{"formula": "LaMoO4", "sg": "Cmcm", "xc": "r2SCAN+U", "average spin moment per Mo atom including induced moments [μ_B]": 1}
{"formula": "RbSc(SeO3)2", "sg": "P63mc", "case": "on the r2SCAN structure", "xc": "mBJ", "theoretical energy gap [eV]": 5.13, "expt.": "optical gap = 4.9 eV (298 K, UV-vis diffuse reflectance)"}
{"formula": "FeRh6Ga5", "sg": "Cmmm", "xc": "DFT (r2SCAN)", "mean Bader effective charge QB of Fe [e]": 0.75, "mean Bader effective charge QB of Rh [e]": -0.67, "mean Bader effective charge QB of Ga [e]": 0.65}
{"formula": "YAg4In", "sg": "F-43m", "xc": "DFT (r2SCAN)", "mean Bader atomic volume of yttrium [Å3]": 16.6, "mean Bader atomic volume of silver [Å3]": 19.6, "mean Bader atomic volume of indium [Å3]": 25.0}
{"formula": "Co2Cu3Pt3", "sg": "Pm", "xc": "DFT (PBEsol)", "theoretical density [g/cm³]": 14.62, "average nearest-neighbor distance [angstrom]": 2.526, "lattice parameter along the a axis [angstrom]": 5.239, "b-axis lattice constant [angstrom]": 3.693, "cell length c [angstrom]": 5.734, "conventional-cell β [deg]": 113.8}
{"formula": "Y4Mg3Fe", "sg": "P4/mmm", "xc": "DFT (r2SCAN)", "saturation magnetization [T]": 0.070, "spin polarization at the Fermi level [%]": -27}
{"formula": "C10H10F2N6O6", "sg": "P21/c", "xc": "r2SCAN+rVV10 shifted to the HSE06 gap", "direct optical absorption onset E_onset at 1 μm⁻¹ [eV]": 4.33, "theoretical absorption onset energy minus bandgap [eV]": 0.01, "direct optical absorption onset E_onset at 10 μm⁻¹ [eV]": 4.33, "absorption coefficient at 589 nm from direct transitions [per μm]": 0.00, "η_max of an ideal 0.5 μm thick solar cell (direct transitions only) [%]": 0.0}
{"formula": "V5MnRu2", "sg": "I4/mmm", "xc": "DFT (r2SCAN)", "magnetic ordering temperature in the mean-field approximation [K]": 781, "θCW [K]": -1560, "magnon bandwidth W [meV]": 608}
{"formula": "CsCuZrBr6", "sg": "C2", "xc": "r2SCAN+rVV10", "magnitude of e²qQ/h at the Cu site [MHz]": 12.8, "highest zero-field quadrupole resonance frequency of the Cu nuclei [MHz]": 6.86, "electric field gradient Vzz at Zr [×10²¹ V/m²]": -4.51, "quadrupole asymmetry parameter for zirconium": 0.73, "magnitude of e²qQ/h at the Zr site [MHz]": 19.2, "highest zero-field quadrupole resonance frequency of the Zr nuclei [MHz]": 5.31}
{"formula": "MgCd2S3", "case": "(10-10)-oriented slab, ~10 Å thick ({211} of the parent cubic lattice), outermost Cd replaced by Hg", "xc": "N12-SX", "theoretical smallest direct gap [eV]": 1.346}
{"formula": "K3MgCd2Cl9", "sg": "P-3m1", "xc": "r2SCAN+rVV10", "mean Bader effective charge QB of K [e]": 0.90, "mean Bader effective charge QB of Mg [e]": 1.74, "mean Bader effective charge QB of Cd [e]": 1.25, "mean Bader effective charge QB of Cl [e]": -0.77}
{"formula": "TiNbC", "sg": "P3m1", "xc": "DFT (r2SCAN)", "resistivity–mean free path product along the worst axis [×10⁻¹⁶ Ω m²]": 16.9, "spin polarization P of the electric current [%]": -26}
{"formula": "NbFeIr2", "sg": "P4/mmm", "xc": "DFT (PBEsol)", "electronic density of states near the Fermi level (within about 0.2 eV) [states/eV per atom]": 0.729, "Fermi velocity averaged over the Fermi surface [10⁵ m/s]": 4.238, "spin polarisation of the electronic states near the Fermi level [%]": -36.20, "Voigt–Reuss–Hill shear modulus [GPa]": 173.9, "VRH Young's modulus [GPa]": 434.7, "stiffness matrix element C11 [GPa]": 434.4}
{"formula": "InIrCl6", "sg": "C2", "case": "193Ir Mössbauer spectrum", "xc": "r2SCAN+rVV10", "chemical isomer shift of Ir relative to iridium metal [mm/s]": -1.87}
{"formula": "C28H24N2S2", "sg": "P-1", "xc": "r2SCAN+rVV10", "C 2p orbital occupancy per atom": 2.8, "occupied C 2p band center relative to the valence band maximum [eV]": -5.02, "H 1s orbital occupancy per atom": 0.7, "occupied H 1s band center relative to the valence band maximum [eV]": -6.03, "N 2p orbital occupancy per atom": 3.3, "occupied N 2p band center relative to the valence band maximum [eV]": -4.00}
{"formula": "TaNbW2", "sg": "F-43m", "xc": "DFT (r2SCAN)", "interband part of Im ε(ω) at a photon energy of 3 eV": 19, "interband part of Im ε(ω) at a photon energy of 5 eV": 19}